{"compound": "orthorhombic LiGaSe₂", "method": "revPBE", "atomic volume [Å³ per atom]": 25.0, "experiment": "volume = 22.98 Å³/atom (diffraction)"}